Calculated properties

With r2SCAN+U, we obtain for CoO₈Sr₄Ta (Cmmm, orthorhombic) a valence-band separation E_v1 − E_v2 of 0.04 eV.
With r2SCAN+rVV10, we obtain for C₈H₁₂N₆O₆ (P2₁/c, monoclinic) an energy above hull (E_hull) of 143 meV per atom, a cohesive energy (E_coh) of 4.74 eV atom⁻¹ and a mass density of 1.70 g cm⁻³.
Calculations on CrFe₂V₃ (Cmmm, orthorhombic) with r2SCAN yield a logarithmic derivative of the magnetic moment with respect to volume of 2.95 and a modulus of hydrostatic compression of 104 GPa.
Calculations on AgO₆PtPu (P-31c, trigonal) with r2SCAN yield a d_NN(Pt–O) of 2.01 Å, a d_NN(Pu–O) of 2.04 Å and a d_NN(Ag–O) of 2.35 Å.
Calculations on Mg₂MoO₆W (P1, triclinic) with r2SCAN+U yield a d_NN(W–O) of 1.89 Å, a d_NN(Mg–O) of 1.99 Å and a d_NN(Mo–O) of 2.10 Å.
In the lab, C5H5ON3 (P-1) shows a volume of 9.55 Å³/atom (10 K, diffraction). Calculations on C₅H₅ON₃ (P-1, triclinic) with r2SCAN+rVV10 yield a volume of 9.2 Å3/atom.
With r2SCAN and r2SCAN+rVV10, we obtain for (NH₄)₂SrFe(CN)₆ (P2₁/c, monoclinic) a static dielectric constant ε_0 of 5.8.
Calculations on CaF₆Ir (C2/m, monoclinic) with r2SCAN+rVV10 yield a zz component of the Ca electric-field-gradient tensor in its principal axis system of 3.46 ×10²¹ V/m², a quadrupole asymmetry parameter for calcium of 0.92, a Ca NQCC (absolute value) of 3.41 MHz and a highest nuclear quadrupole resonance frequency of calcium of 0.664 MHz.
With r2SCAN+rVV10, we obtain for Ba₄Br₂GeSe (P2/m, monoclinic) an ε_2^inter(0.5 eV) of 3.7, an ε_2^inter(0.75 eV) of 4.1, an ε_2^inter(1 eV) of 4.9, an ε_2^inter(1.25 eV) of 4.7, an ε_2^inter(1.5 eV) of 4.0 and an ε_2^inter(2 eV) of 3.3.
Calculations on LaO (Fddd, orthorhombic) with r2SCAN+rVV10 (remark: without LO-TO splitting) yield an ω_max(Γ) of 498 cm^-1.
With HSE06 + spin-orbit coupling, we obtain for free carriers (electrons) in CdCu₂GeSSe₃ (Cm, monoclinic) a maximum PF/τ at 300 K with a Seebeck coefficient of at least 100 μV/K in magnitude of 1.3 ×10¹⁰ W/(m K² s), a maximum PF/τ at 600 K with a Seebeck coefficient of at least 100 μV/K in magnitude of 3.6 ×10¹⁰ W/(m K² s) and a maximum PF/τ at 900 K with a Seebeck coefficient of at least 100 μV/K in magnitude of 11 ×10¹⁰ W/(m K² s).
Calculations on the (11-20) surface of Ti2TaNbC3 (R3m) (7.7 Å film) with PBEsol yield an E_surf of 3.48 J/m^2.